[HSE06+BSE] MgAl2GeO6 (space group R-3): binding energy of the lowest direct exciton = 0.667 eV, energy of the lowest bright exciton = 6.195 eV, onset of strong absorption (10 per μm) = 6.014 eV, reflectance at 589 nm = 8.366 %, refractive index at 589 nm = 1.814
[r²SCAN] demicheleite-(I) (BiSI) (space group Pnma): formation energy = -0.49 eV/atom [measured: formation enthalpy = -121.7 kJ/mol (powder, 298 K, EMF of concentration cells)]
[HSE] DyOF (space group R-3m), interstitial Dy (remark: 4f levels left out): transition level above valence band (0/-1) = 5.94 eV, transition level below conduction band (0/-1) = 0.72 eV
[r²SCAN] Na3Ho3TeS8 (space group R-3m): electron effective mass = 0.49 m_e
[SevenNet-l3i5 (machine-learned potential)] ScTlSSe (space group P-6m2): shear modulus (Hill average) = 20.61 GPa, Young's modulus (Hill average) = 53.39 GPa, elastic constant C11 = 76.33 GPa, elastic constant C12 = 29.10 GPa, elastic constant C13 = 27.21 GPa, elastic constant C33 = 71.23 GPa
[r²SCAN] Mg2Si2AsP3 (space group C2) (remark: signs depend on the cell's orientation): Pockels coefficient (r63) = 1.41 pm/V, Pockels coefficient (r22) = 0.29 pm/V
[r²SCAN] Al on AlSb(001): interface energy = 1.03 J/m²
[r²SCAN] MgHfN2 (space group I41/amd): shear modulus = 158 GPa, Young's modulus = 377 GPa, Poisson ratio = 0.19, density = 8.59 g/cm³, hydrostatic bulk modulus = 201 GPa, universal anisotropy index = 0.30
[r2SCAN+U shifted to the HSE06 gap] BaCoRuO6 (space group P312): calculated onset above band gap = 0.39 eV, onset of direct absorption at 10 per μm = 1.58 eV, direct absorption at 589 nm = 30 per μm, efficiency of an ideal solar cell 0.5 μm thick by direct absorption = 21.5 %
[r2SCAN+SOC] C7H7MgNO6 (space group C2/c), p-type conduction (remark: The holes are so heavy that they may hop rather than move in bands, which the calculation assumes): Seebeck coefficient at 600 K (doping 1e+18 per cm³) = 792 μV/K, Seebeck coefficient at 600 K (doping 1e+19 per cm³) = 594 μV/K, Seebeck coefficient at 600 K (doping 1e+20 per cm³) = 396 μV/K, Seebeck coefficient at 600 K (doping 1e+21 per cm³) = 199 μV/K
[r2SCAN+U] ordered Hf0.5Ti0.5F3 (space group R-3m): Curie Weiss temperature = -11 K
[AM05] MoNi (space group P4/nmm): lowest optical phonon at the zone centre (negative if imaginary) = 37.85 cm⁻¹
[r²SCAN] BaPdInAl2 (space group I4mm): formation energy = -0.55 eV/atom
[HSE] ZnBe2N2 (space group P-3m1): magnetic moment = 0.00 μB/atom
[GGA-PBEsol] Fe2B (space group I4/mcm), Ga substituting for B, 25% Ga: lattice constant a = 5.165 Å, lattice constant c = 4.307 Å, mean distance from the doped site to its 10 nearest neighbours = 2.294 Å, change in volume per atom = 11.25 %
[r²SCAN] CuGa5Se8 (space group P-42m): elastic constant (C11) = 70.0 GPa, elastic constant (C12) = 40.2 GPa, elastic constant (C13) = 31.0 GPa, elastic constant (C33) = 67.1 GPa, elastic constant (C44) = 33.8 GPa, elastic constant (C66) = 45.2 GPa
[r²SCAN] Fe5Rh4Pd (space group P4/mmm): permittivity at 633 nm (ε1) = 6.2, permittivity at 633 nm (ε2) = 28
[r²SCAN] calcium metaphosphate (CaP2O6) (space group C2/c): distance to the next valence band = 0.08 eV
[PET-MAD-S 1.6 (machine-learned potential)] Zn4SeS2Te (space group I-4), +2% biaxial strain in the (100) plane, other dimensions held: energy relative to the unstrained cell = 7.611 meV/atom, mean in-plane stress, positive in tension = 2.567 GPa
[r²SCAN] SrCu3 (space group P63/mmc): mean Bader basin volume (Sr) = 21.2 Å³, mean Bader basin volume (Cu) = 19.3 Å³
[r²SCAN] TaRu2Ge(100) slab (space group I4/mmm), 10.3 Å film: surface energy = 2.42 J/m2
[r2SCAN+rVV10] aluminum(110)–1L antimonene interface: unrelaxed work of separation = 0.741 J/m², spacing = 2.50 Å, work function of the contact = 4.19 eV
[r²SCAN] Pd8AuBi2 (space group C2/m): unscreened plasma energy of free electrons = 3.66 eV, least unscreened plasma energy over polarisations = 3.24 eV, plasmonic quality −ε1/ε2 at 633 nm = 0.35, sunlight absorbed by an opaque piece = 35 %, daylight through a 10 nm film = 23 %, width of hyperbolic range = 0.00 eV
[r²SCAN] FeAu4 (space group I4/mmm): mean Bader basin volume (Fe) = 10.9 Å³, mean Bader basin volume (Au) = 18.0 Å³
[r²SCAN] Sr2AlSn (space group P21/m): field gradient Vzz (Al) = 0.74 ×10²¹ V/m², field gradient's asymmetry (Al) = 0.61, quadrupole coupling size (Al) = 2.63 MHz, highest NQR line (Al) = 0.742 MHz, field gradient Vzz (Sn) = 2.43 ×10²¹ V/m², field gradient's asymmetry (Sn) = 0.65
[r2SCAN+U] KCrV2O7 (space group P2/c): free path beyond which half of the heat is carried at 300 K by the Boltzmann equation in r2SCAN+U = 17.8 nm, share of the heat-carrying phonons' scattering that is by four-phonon collisions at 300 K by the Boltzmann equation in r2SCAN+U = 12.9 %
[r²SCAN] TiW2B4 (space group Immm): magnetic moment = 0.00 μB/atom
[r²SCAN] Ba3Zr2TiO9(10-10) slab (space group P-3m1), terminated by half a plane of O over BaZrO, 2 O and BaZrO, from the bulk band edges: surface ionization energy = 6.40 eV
[r2SCAN+U+rVV10] TiH2I3 (space group P63/mmc): electrons per atom (filled shells, Ti 3d) = 2.6, band centre from the valence band top (filled shells, Ti 3d) = -1.90 eV, electrons per atom (filled shells, H 1s) = 1.0, band centre from the valence band top (filled shells, H 1s) = -4.95 eV, electrons per atom (filled shells, I 5p) = 5.3, band centre from the valence band top (filled shells, I 5p) = -2.07 eV
[r2SCAN+rVV10] CaIn2Se4 (space group Cccm), at 600 K: cubic forces at classical thermal displacements percent of harmonic = 26, four phonon percent of heat carrying phonons scattering = 16, tunnelling percent of conductivity = 26
[r2SCAN+rVV10] RbYMgTe3 (space group Cmcm): elastic constant (C44) = 4.2 GPa, elastic constant (C55) = 21.3 GPa, elastic constant (C66) = 16.1 GPa
[r2SCAN+rVV10] ordered In0.2Ga0.8Sb (space group R3m), at 600 K: median free path (heat carriers) = 64 nm, median speed (heat carriers) = 2.1 km/s, median lifetime (heat carriers) = 32 ps